{"formula": "AuPdY2", "sg": "Amm2, #38", "xc": "r²SCAN", "ε1 at 633 nm": -4.6, "dielectric loss factor ε″ at 633 nm wavelength": 11}
{"formula": "Ag3SO4F", "sg": "P-43m, #215", "xc": "rev-vdW-DF2", "enthalpy of formation [eV/atom]": -0.91}
{"formula": "InTeSe3", "sg": "P2_1/m, #11", "case": "(1 0 0)-oriented surface, outermost layer Se, subsurface Te, Se and In", "xc": "r2SCAN+rVV10", "mean in-plane tensile surface stress [N/m]": -0.1}
{"formula": "AgAlTe2(110) [I-42d]/CrSi2(10-10) [P6_222]", "xc": "r2SCAN+rVV10 with HSE06 band edges", "valence-band edge of AgAlTe2 above that of CrSi2 [eV]": -0.632, "conduction-band edge of AgAlTe2 above that of CrSi2 [eV]": -0.0503}
{"formula": "β-iron disilicide", "case": "P = 6 GPa", "xc": "HSE06", "remark": "doubtful: two programs disagree under PBEsol", "electron effective mass [m₀]": 2.66}
{"formula": "Li3Y3TiTe8", "sg": "R-3m", "xc": "r2SCAN+rVV10", "mean net atomic charge of Li from Bader analysis [e]": 0.90, "mean net atomic charge of Y from Bader analysis [e]": 1.85, "mean net atomic charge of Ti from Bader analysis [e]": 1.59, "mean net atomic charge of Te from Bader analysis [e]": -1.23}
{"formula": "Mg3Mo2O11Se", "sg": "P-1, #2", "xc": "HSE06", "calculated bandgap energy [eV]": 4.04}
{"formula": "indium monosulfide", "sg": "Pnnm, #58", "case": "T/K = 600", "xc": "r²SCAN", "ω at 50% κph accumulation [cm-1]": 32, "ω at 90% κph accumulation [cm-1]": 85}
{"formula": "MgSnCd2O4", "sg": "Imm2, #44", "xc": "LDA", "remark": "doubtful: it relaxed to a cell whose proportions differ from the given one's by over 8%", "V/N [A^3/atom]": 14.5}
{"formula": "Sr3AsClBr2", "sg": "P4/mmm, #123", "xc": "LDA", "harmonic average of the effective mass of holes over crystal directions [m₀]": 0.357}
{"formula": "beta-pentalithium aluminate", "xc": "HSE06", "V/N [A^3/atom]": 9.2, "measured": "volume = 9.36 Å³/atom (diffraction)"}
{"formula": "TiMg2GeO6", "sg": "R3, #146", "xc": "LDA", "remark": "doubtful: it includes the strain energy of another functional's geometry", "ΔH_mix relative to MgTiO3 (R-3) and MgGeO3 (R-3) [meV per atom]": 26.24}
{"formula": "C6H12N2O2S", "sg": "P-1", "xc": "r2SCAN+rVV10", "enthalpy of formation [eV/atom]": -0.34}
{"formula": "monoclinic gallia", "case": "ε_[010] = +2%, uniaxial", "xc": "PBEsol", "energy relative to the unstrained structure [meV per atom]": 3.313, "uniaxial normal stress (compression negative) [GPa]": 4.966}
{"formula": "Cu(111) on TaN-ended Ta2N(−12−11) (ε-Fe2N structure)", "xc": "r2SCAN+rVV10", "work of separation W_sep [J/m2]": 3.39, "work of adhesion (lesser of the work of separation and twice the metal surface energy) [J/m2]": 3.39, "contact angle [°]": 33.9, "interface distance d_int [Å]": 2.12}
{"formula": "BaLa2TeO8", "sg": "P-1, #2", "xc": "r²SCAN", "remark": "without LO-TO splitting", "highest phonon wavenumber at q = 0 (without LO–TO splitting) [cm-1]": 912}
{"formula": "La3ONSe2", "sg": "C2/m, #12", "xc": "r²SCAN", "calculated band-gap deformation potential dE_g/d ln V [eV]": 4.99}
{"formula": "CdAlSbS", "sg": "R3m", "xc": "r2SCAN+rVV10", "V/N [A^3/atom]": 27.0}
{"formula": "Bi4RuBr2", "sg": "C2/m, #12", "xc": "r2SCAN and r2SCAN+rVV10", "electronic contribution to the dielectric constant": 10.3, "ionic permittivity": 7.17, "refractive index (RI)": 3.21, "refractive index anisotropy (Δn)": 0.353, "reflectance in the transparent region below the gap": 0.276, "electronic polarizability [Å³ per formula unit]": 39.7}
{"formula": "Pm-3m TaIr3(110) on Pnnm CaBr2(010)", "xc": "r2SCAN+rVV10", "remark": "this method failed a lab check: work of separation", "work of separation W_sep [J/m2]": 0.89}
{"formula": "UCrKO6", "sg": "P2_1/c, #14", "xc": "r2SCAN+U", "Néel transition temperature [K]": 9.3, "mean-field critical temperature [K]": 51, "Curie-Weiss temperature θCW [K]": 37}
{"formula": "Pd3Ti5", "sg": "P4/mmm, #123", "case": "neutral V_{Pd} (site 2 of 2), 32-atom supercell, Ti-rich conditions", "xc": "PBEsol", "ΔEf [eV]": 1.34}
{"formula": "CsRbIn2Cl4", "sg": "P2/m", "xc": "r2SCAN+rVV10", "avg. Bader vol. (Cs) [Å³]": 38.0, "avg. Bader vol. (Rb) [Å³]": 29.2, "avg. Bader vol. (In) [Å³]": 32.4, "avg. Bader vol. (Cl) [Å³]": 36.4}
{"formula": "AgCuF4", "sg": "P21/c", "xc": "r2SCAN+U", "EFG Vzz (Ag) [×10²¹ V/m²]": -14.4, "asymmetry parameter η of the Ag EFG tensor": 0.24, "EFG Vzz (Cu) [×10²¹ V/m²]": -22.7, "asymmetry parameter η of the Cu EFG tensor": 0.07, "modulus of the copper nuclear quadrupole coupling e²Qq/h [MHz]": 121, "position of the highest-frequency peak in the copper NQR spectrum [MHz]": 60.4}